Simulation summary

Ni2O(PO4) [I41/amd]; r2SCAN+U; largest local moment: 1.47 μ_B; J_s: 0.42 T; absolute value of the spin polarization at E_F: 100 %
Co2 H6 La1 [Cmmm]; DFT-r2SCAN; largest local moment: 1.41 μ_B; J_s: 0.00 T; ferromagnetic stabilization energy relative to the lowest competing magnetic order: -99 meV per magnetic atom
O2 V1 [P6122]; r2SCAN+U; largest local moment: 0.82 μ_B; J_s: 0.16 T; absolute value of the spin polarization at E_F: 100 %; ferromagnetic stabilization energy relative to the lowest competing magnetic order: 80 meV per magnetic atom
CaMnC [P4/nmm]; DFT-r2SCAN; largest local moment: 1.88 μ_B; J_s: 0.00 T; absolute value of the spin polarization at E_F: 0.0 %; ferromagnetic stabilization energy relative to the lowest competing magnetic order: -12.3 meV per magnetic atom
Tl4GdTe3 [I4/mcm]; r2SCAN+rVV10 (remark: the magnetic order is undecided); largest local moment: 7.17 μ_B; J_s: 0.35 T; absolute value of the spin polarization at E_F: 16 %; ferromagnetic stabilization energy relative to the lowest competing magnetic order: 4 meV per magnetic atom
Ba1 H6 Mn1 Ru1 [Cc]; DFT-r2SCAN; largest local moment: 3.71 μ_B; J_s: 0.00 T; ferromagnetic stabilization energy relative to the lowest competing magnetic order: -32 meV per magnetic atom
brownmillerite Ca2MnGaO5 [Ima2]; r2SCAN+U; largest local moment: 3.38 μ_B; J_s: 0.42 T; absolute value of the spin polarization at E_F: 100 %; ferromagnetic stabilization energy relative to the lowest competing magnetic order: 12 meV per magnetic atom
Cd1 Cr1 Ni1 O4 [Imma]; r2SCAN+U; largest local moment: 2.15 μ_B; J_s: 0.59 T; absolute value of the spin polarization at E_F: 100 %; ferromagnetic stabilization energy relative to the lowest competing magnetic order: 21 meV per magnetic atom
Ca1 Mn2 O4 Sr1 [R-3m]; r2SCAN+U; largest local moment: 4.33 μ_B; J_s: 0.00 T; ferromagnetic stabilization energy relative to the lowest competing magnetic order: -5 meV per magnetic atom
Bi2 Mn1 Ni1 O6 [P21/c]; r2SCAN+U; largest local moment: 2.73 μ_B; J_s: 0.50 T; ferromagnetic stabilization energy relative to the lowest competing magnetic order: 7 meV per magnetic atom [experiment: Bi2 Mn1 Ni1 O6 (monoclinic rock-salt ordered double perovskite, C2): saturation moment per atom = 0.41 μB (ceramic, 5 K, SQUID magnetometry)]
Rh2 Sb2 Sr1 [I4/mmm]; r2SCAN+rVV10; largest local moment: 0.39 μ_B; J_s: 0.10 T; absolute value of the spin polarization at E_F: 1 %; ferromagnetic stabilization energy relative to the lowest competing magnetic order: 1 meV per magnetic atom
V3Ni4P4 [Pm]; DFT-r2SCAN (remark: the magnetic order is undecided); largest local moment: 1.13 μ_B; J_s: 0.26 T; absolute value of the spin polarization at E_F: 48 %; ferromagnetic stabilization energy relative to the lowest competing magnetic order: 3.6 meV per magnetic atom
Na15 P3 U2 [P-3m1]; DFT-r2SCAN (remark: the magnetic order is undecided); largest local moment: 1.99 μ_B; J_s: 0.07 T; absolute value of the spin polarization at E_F: 33 %; ferromagnetic stabilization energy relative to the lowest competing magnetic order: 0.0 meV per magnetic atom
ScMn2Ga3 [P4/mmm]; DFT-r2SCAN; largest local moment: 3.55 μ_B; J_s: 0.00 T; absolute value of the spin polarization at E_F: 0.0 %; ferromagnetic stabilization energy relative to the lowest competing magnetic order: -59 meV per magnetic atom
Mn6NiZnC2 [Fm-3m]; DFT-r2SCAN; largest local moment: 2.94 μ_B; J_s: 1.91 T; absolute value of the spin polarization at E_F: 28 %; ferromagnetic stabilization energy relative to the lowest competing magnetic order: 18 meV per magnetic atom
Ge3 V5 [I4/mcm]; DFT-r2SCAN; largest local moment: 1.05 μ_B; J_s: 0.00 T; absolute value of the spin polarization at E_F: 0.0 %; ferromagnetic stabilization energy relative to the lowest competing magnetic order: -20 meV per magnetic atom
Ca1 Co1 O3 [P21/c]; r2SCAN+U; largest local moment: 2.40 μ_B; J_s: 0.65 T; ferromagnetic stabilization energy relative to the lowest competing magnetic order: 2 meV per magnetic atom
Co2 Nb1 O6 [P-31m]; DFT-r2SCAN; largest local moment: 0.32 μ_B; J_s: 0.14 T; absolute value of the spin polarization at E_F: 100 %; ferromagnetic stabilization energy relative to the lowest competing magnetic order: 25 meV per magnetic atom
Mn2RuPd [Fm-3m]; DFT-r2SCAN; largest local moment: 3.85 μ_B; J_s: 0.00 T; absolute value of the spin polarization at E_F: 0.0 %; ferromagnetic stabilization energy relative to the lowest competing magnetic order: -50.5 meV per magnetic atom
Gd1 Ir1 Os1 [Imma]; DFT-r2SCAN; largest local moment: 7.10 μ_B; J_s: 1.44 T; absolute value of the spin polarization at E_F: 15 %; ferromagnetic stabilization energy relative to the lowest competing magnetic order: 28 meV per magnetic atom
Lu2 S1 [R-3m]; DFT-r2SCAN (remark: the magnetic order is undecided); largest local moment: 0.02 μ_B; J_s: 0.03 T; absolute value of the spin polarization at E_F: 42 %; ferromagnetic stabilization energy relative to the lowest competing magnetic order: 1 meV per magnetic atom
Ir1 Os2 U2 [Cmcm]; DFT-r2SCAN; largest local moment: 0.96 μ_B; J_s: 0.01 T; absolute value of the spin polarization at E_F: 36 %; ferromagnetic stabilization energy relative to the lowest competing magnetic order: -34 meV per magnetic atom
B2 Mn1 O4 [C2]; r2SCAN+U; largest local moment: 4.26 μ_B; J_s: 0.00 T
CsCrVF5 [Imma]; r2SCAN+U (remark: the magnetic order is undecided); largest local moment: 2.90 μ_B; J_s: 0.27 T; ferromagnetic stabilization energy relative to the lowest competing magnetic order: -71 meV per magnetic atom